Computed values

HSE06 run on Cu2O [Pn-3m], Mg on Cu's site next to a vacancy of O (remark: Mg_Cu–v_O(+1) has rearranged away from the named sites) finished: Eb (> 0 is attractive) for Fermi level at the valence band maximum = 0.22 eV, Eb (> 0 is attractive) for Fermi level in the middle of the gap = 0.22 eV
vdW-DF3-opt2 run on Ag1 Hg1 P1 Se4 [Pc, monoclinic] finished: calculated lowest direct band-gap energy E_dir = 0.923 eV
r2SCAN with spin–orbit coupling run on ScFeRhSi2 [I-4m2] finished: magnetic anisotropy energy density = 0.20 MJ/m³, E_MAE = 0.092 meV per magnetic atom
HSE06 run on Cl4 Cr1 Tl2 [I4/mmm, tetragonal] finished: calculated Eg^dir = 1.71 eV
r²SCAN run on ScAsSe [I4/mmm] finished: bulk resistivity times mean free path along the axis where the product is largest = 609 ×10⁻¹⁶ Ω m²
r2SCAN+rVV10 shifted to the HSE06 gap run on Cl6 Hg1 Li1 Pa1 [P-31c, trigonal] finished: calculated absorption edge offset above Eg = 0.28 eV, direct absorption onset at α = 10 μm⁻¹ = 2.36 eV, α_direct at λ = 589 nm = 0.26 per μm, ideal solar conversion efficiency of a 0.5 micron thick PV cell without phonon-assisted absorption = 8.5 %
HSE06 run on Ag2 Be1 Sn1 Te4 [I-42m, tetragonal] finished: calculated band gap = 0.3 eV
r2SCAN+rVV10 run on Mn2 Nb1 S6 [P-31m, trigonal] finished: energy barrier for interlayer sliding = 1.47 meV Å⁻², interlayer sliding barrier (at the harder gap if there are two) = 1.47 meV Å⁻²
r2SCAN with spin–orbit coupling run on Al1 Cu1 S1 Te1 [I2_12_12_1, orthorhombic] (remark: The undoped crystal's own electrons and holes change the coefficient by 10 μV/K or more up to 10¹⁸ per cm³ at 900 K, and the second set's often at heavier doping and lower temperature too. Those values hang on the gap, and on giving electrons and holes the same relaxation time. r2SCAN usually makes a gap too narrow. HSE06 gives these bands a gap of 1.65 eV) finished: undoped electrical conductivity over relaxation time along the a axis at 600 K = 9.4e-05 ×10¹⁸ per Ω m s, undoped electrical conductivity over relaxation time along the a axis at 900 K = 0.0078 ×10¹⁸ per Ω m s, undoped electrical conductivity over relaxation time along the b axis at 600 K = 8.9e-05 ×10¹⁸ per Ω m s, undoped electrical conductivity over relaxation time along the b axis at 900 K = 0.0074 ×10¹⁸ per Ω m s, intrinsic c-axis conductivity normalised by the relaxation time τ at 600 K = 8.3e-05 ×10¹⁸ per Ω m s, intrinsic c-axis conductivity normalised by the relaxation time τ at 900 K = 0.0067 ×10¹⁸ per Ω m s
PBEsol run on Al4 Au1 Pt1 [P4/mmm, tetragonal], neutral V_Au defect, pure-element reservoirs, 24-atom supercell finished: E_form = 2.9 eV
r²SCAN run on Ba1 Ca2 La1 Pt1 [P4/mmm, tetragonal] finished: cell volume per atom = 39 Å3/atom
r²SCAN run on Ti2Mn2H [P4/mmm] finished: ρ_calc = 5.43 g/cc, atomisation energy per atom = 3.83 eV per atom, density of states at the Fermi level = 0.52 per eV per atom
MACE-MPA-0 (machine-learned potential) run on O6 Pt1 Sr2 Ti1 [P4/mcc, tetragonal] finished: formation energy = -2.4 eV per atom
r²SCAN run on Ba6Ga2O [P21/c] finished: average QTAIM atomic volume of Ba = 35.4 Å³, average QTAIM atomic volume of Ga = 54.9 Å³, average QTAIM atomic volume of O = 17.0 Å³
r2SCAN+U run on Ba1 F6 Mn1 Zn1 [P312, trigonal] finished: energy above the ground-state hull = 29 meV per atom, ρ_calc = 4.26 g/cc
r2SCAN with HSE06 band edges run on Ba4RhSbO8 [Cmmm], interstitial Rh (remark: further charges may be stable) finished: emission FWHM at 300 K for electron capture in charge state +2 = 0.46 eV
LDA run on IrCuAl [Imma] (remark: doubtful: it includes the strain energy of another functional's geometry) finished: formation energy = -0.2 eV per atom
HSE06 run on Ni2 W1 [Immm, orthorhombic], (001) biaxial strain, ε = +1% finished: minimum optical phonon frequency ω_min at the Γ point (imaginary modes negative) = 135.3 1/cm
r²SCAN run on In3 Ir2 Pt1 Y3 [P-62m, hexagonal] finished: interband contribution to ε2 at 3 eV = 15, interband contribution to ε2 at 5 eV = 7.3
r2SCAN+rVV10 run on AgMgSnSe4 [Imma] finished: elastic modulus c44 = 10.7 GPa, elastic modulus c55 = 22.2 GPa, elastic modulus c66 = 17.3 GPa
PBEsol+U run on Eu1 Hg1 S4 Sn1 [Ama2, orthorhombic] finished: elastic modulus c44 = 23.5 GPa, elastic modulus c55 = 15.7 GPa, elastic modulus c66 = 13.4 GPa
r²SCAN run on Hf1 S5 Sr2 Zn1(100) surface [Cmc2_1, orthorhombic], Hf1 S5 Sr2 Zn1-terminated, with Hf1 S5 Sr2 Zn1 beneath finished: Δz of surface Sr (positive away from the slab center) = -0.13 Å, Δz of surface Hf (positive away from the slab center) = -0.63 Å, Δz of surface Zn (positive away from the slab center) = -0.34 Å
r²SCAN run on Al1 Ni1 U1 [P-62m, hexagonal] finished: shear modulus of elasticity = 52.1 GPa, Young's modulus (Y) = 135 GPa, Poisson's ratio ν = 0.30, ρ_calc = 10.2 g/cc, bulk modulus = 110 GPa, universal anisotropic index = 0.23
r²SCAN run on O5 U1 W1 [Pcca, orthorhombic] finished: largest site-resolved magnetic moment = 1.29 μB, saturation magnetization = 0.00 T, lowest energy among non-FM spin configurations, referenced to FM = -30 meV per magnetic atom
r²SCAN run on As1 Pd1 Tl2(0001) surface [R3m, rhombohedral] finished: r2SCAN molecular adsorption energy of H2O = -0.12 eV
r2SCAN+rVV10 run on a-Hf19.3Ge10Si4O66.7 (remark: a learned potential made the glass) finished: harmonic cV at 500 K = 0.404 kJ/(kg K), harmonic cV at 600 K = 0.421 kJ/(kg K)
HSE06 run on alpha-zinc thioaluminate finished: calculated band gap = 3.4 eV; vs experimental value: band gap 3.5 eV (single crystal, 300 K, optical absorption edge)
PBEsol run on Ir1 Si1 Te1 [P2_1/c, monoclinic] finished: polycrystalline transverse sound velocity = 2.979 km s⁻¹, Debye temperature from elastic constants = 368.4 K
r2SCAN+rVV10 run on a-Hf17Ta8Mg5.9Al3.8O65.4 (remark: a learned potential made the glass) finished: mean Born effective charge of aluminum = 3.04 e, mean Born effective charge of hafnium = 4.96 e, mean Born effective charge of magnesium = 2.24 e, mean Born effective charge of oxygen = -2.36 e, mean Born effective charge of tantalum = 5.69 e
r²SCAN run on Ag1 Be2 Cs1 F6 [C2/c, monoclinic] finished: energy above the ground-state hull = 32 meV per atom, atomisation energy per atom = 4.60 eV per atom, ρ_calc = 4.23 g/cc
r2SCAN+rVV10 run on HfSe3 (hafnium triselenide) [P2_1/m, monoclinic] finished: pressure derivative of the band gap = -138 meV/GPa, calculated change in band gap per unit volumetric strain = 4.85 eV, calculated derivative of the smallest direct gap with respect to ln V = 4.45 eV, bulk modulus = 35.3 GPa
PBEsol run on SrCaSb [I4/mmm] finished: c44 = 22.08 GPa, polycrystalline Poisson's ratio ν (Hill average) = 0.204, longitudinal sound speed in the polycrystalline material = 4.072 km s⁻¹, polycrystalline transverse sound velocity = 2.482 km s⁻¹, Debye temperature from elastic constants = 253.3 K